DFT results

Compound & Space group & System & Theory & Remark & Result & measured \\
\hline
Ir-Sn compound IrSn$_2$ & Fm-3m, no. 225 & (110) in-plane biaxial strain of -1.5% & DFT (LDA) & - & density of states within about 0.2 eV of the Fermi level 0.420 states/eV per atom; mean Fermi velocity 7.554 10⁵ m/s; energy relative to the unstrained cell 4.851 meV/atom; mean in-plane stress, positive in tension -2.721 GPa & - \\
tantalum vanadium tungsten carbide (Ta$_3$VW$_2$C$_3$) & P3m1, no. 156 & - & TM & - & density of states within about 0.2 eV of the Fermi level 0.404 states/eV per atom & - \\
Mo-Cr-Mn compound Mo$_2$CrMn$_3$ & R-3m, no. 166 & (0001) biaxial strain, ε$_∥$ = +1%, ε$_⊥$ = 0 & DFT-HSE06 & - & density of states within about 0.2 eV of the Fermi level 0.821 states/eV per atom; energy relative to the unstrained cell 0.643 meV/atom; mean in-plane stress, positive in tension 2.911 GPa & - \\
ThCr2Si2-type LaNi$_2$As$_2$ & - & (001) biaxial strain, ε$_∥$ = +1.5%, ε$_⊥$ = 0 & BLYP & - & density of states within about 0.2 eV of the Fermi level 0.543 states/eV per atom & - \\
CePt & Cmcm & - & DFT-r2SCAN & - & density of states within about 0.2 eV of the Fermi level 2.573 states/eV per atom; mean Fermi velocity 1.588 10⁵ m/s; spin polarisation near the Fermi level 68.35 %; largest spin moment on one atom 0.724 μB & - \\
Ca-Mg-Ag-Ga compound Ca$_2$MgAg$_4$Ga$_3$ & P-4m2, no. 115 & - & HSE12+SOC & - & density of states within about 0.2 eV of the Fermi level 0.350 states/eV per atom & - \\
Zr-W-Pt compound Zr$_6$WPt & I4/mmm, no. 139 & under an applied pressure of 4.5 GPa & DFT (LDA) & - & density of states within about 0.2 eV of the Fermi level 1.096 states/eV per atom & - \\
Co-Pt-Cu compound Co$_2$Pt$_2$Cu$_3$ & I4mm, no. 107 & - & DFT-HSE06 & - & density of states within about 0.2 eV of the Fermi level 0.289 states/eV per atom; spin polarisation near the Fermi level -18.68 %; largest spin moment on one atom 2.409 μB & - \\
Ca-Mg-Al compound CaMgAl & P-62m, no. 189 & - & rev-vdW-DF2 & doubtful & density of states within about 0.2 eV of the Fermi level 0.532 states/eV per atom & - \\
vanadium carbide (V$_3$C) & Pmmn, no. 59 & (100) surface, 10.4 Å thick film & HISS & - & density of states within about 0.2 eV of the Fermi level 0.503 states/eV per atom & - \\
Ta-Pd compound Ta$_5$Pd$_2$ & I4/mmm, no. 139 & - & DFT-HSE06 & - & density of states within about 0.2 eV of the Fermi level 0.684 states/eV per atom & - \\
molybdenum ruthenium silicide (MoRu$_3$Si$_2$) & - & (110)-cut slab, thickness ≈ 8 Å, indices referred to the ordered cell, Pt substituted for the outermost Ru & rev-vdW-DF2 & - & density of states within about 0.2 eV of the Fermi level 0.563 states/eV per atom & - \\
lanthanum copper germanide (La$_4$Cu$_3$Ge) & Pmm2, no. 25 & (001) biaxial strain, ε$_∥$ = +2.4%, ε$_⊥$ = 0 & DFT-r2SCAN & - & density of states within about 0.2 eV of the Fermi level 1.111 states/eV per atom & - \\
NpCuPO & P4/nmm, no. 129 & uniaxially strained by +2.4% along [001], zero transverse strain & DFT-r2SCAN & - & density of states within about 0.2 eV of the Fermi level 0.938 states/eV per atom; spin polarisation near the Fermi level 86.97 %; largest spin moment on one atom 2.889 μB; energy relative to the unstrained cell 4.509 meV/atom; uniaxial stress, positive in tension 3.807 GPa & - \\
Ca-Pd-Ag compound Ca$_5$Pd$_4$Ag & P4/mmm, no. 123 & (101) surface, 6.9 Å thick film & DFT-r2SCAN & doubtful & density of states within about 0.2 eV of the Fermi level 0.402 states/eV per atom & - \\
V2Si & I4/mcm & - & DFT-PBEsol & - & density of states within about 0.2 eV of the Fermi level 1.107 states/eV per atom & - \\
chromium monosilicide & P2$_1$3, no. 198 & uniaxial strain ∥ [110]: -1.5% & DFT-PBEsol & - & density of states within about 0.2 eV of the Fermi level 1.042 states/eV per atom; energy relative to the unstrained cell 2.954 meV/atom; uniaxial stress, positive in tension -5.270 GPa & - \\
titanium zinc silicide (TiZn$_2$Si) & P4/mmm, no. 123 & - & SOGGA & - & density of states within about 0.2 eV of the Fermi level 0.296 states/eV per atom; mean Fermi velocity 6.345 10⁵ m/s; shear modulus (Hill average) 86.58 GPa; Young's modulus (Hill average) 214.2 GPa; elastic constant C11 246.9 GPa; elastic constant C12 88.32 GPa & - \\
L12 CrPt3 & Pm-3m & - & MS2 & - & density of states within about 0.2 eV of the Fermi level 1.025 states/eV per atom; spin polarisation near the Fermi level 50.42 %; largest spin moment on one atom 2.774 μB & ordered moment = 2.22 μB (for Cr, 300 K, ordered alloy) \\
Ti-Nb compound TiNb$_3$ & Fm-3m, no. 225 & - & DFT-PBEsol & - & density of states within about 0.2 eV of the Fermi level 1.796 states/eV per atom; mean Fermi velocity 4.116 10⁵ m/s; shear modulus (Hill average) 21.32 GPa; Young's modulus (Hill average) 61.30 GPa; elastic constant C11 213.0 GPa; elastic constant C12 138.8 GPa & Ti0.25Nb0.75 (alloy, Im-3m): Young's modulus = 104 GPa (298 K, dynamic impact) \\
Y$_6$CSe$_3$S$_2$ (010) & C2/m, no. 12 & 17.4 Å thick film & DFT-PBEsol & - & density of states within about 0.2 eV of the Fermi level 0.486 states/eV per atom & - \\
dicobalt boride & I4/mcm, no. 140 & (001) biaxial strain, ε$_∥$ = +2.4%, ε$_⊥$ = 0 & DFT (LDA) & - & density of states within about 0.2 eV of the Fermi level 1.206 states/eV per atom; spin polarisation near the Fermi level -49.76 %; largest spin moment on one atom 0.853 μB; magnetocrystalline anisotropy (positive for an easy axis) -0.036 meV/atom; magnetocrystalline anisotropy per volume (positive for an easy axis) -0.676 MJ/m³; orbital moment of the most magnetic element 0.032 μB & unstrained Co2B (tetragonal CuAl2-type, I4/mcm): ordered moment = 0.8 μB (for Co) \\
Ti-Ru-Al compound Ti$_2$Ru$_5$Al$_3$ & P2/m, no. 10 & (110) surface, 11.1 Å thick film & DFT-PBEsol & - & density of states within about 0.2 eV of the Fermi level 0.642 states/eV per atom & - \\
barium gold nickel antimonide (Ba$_2$AuNiSb$_2$) & P-6m2, no. 187 & - & GAM & - & density of states within about 0.2 eV of the Fermi level 0.742 states/eV per atom & - \\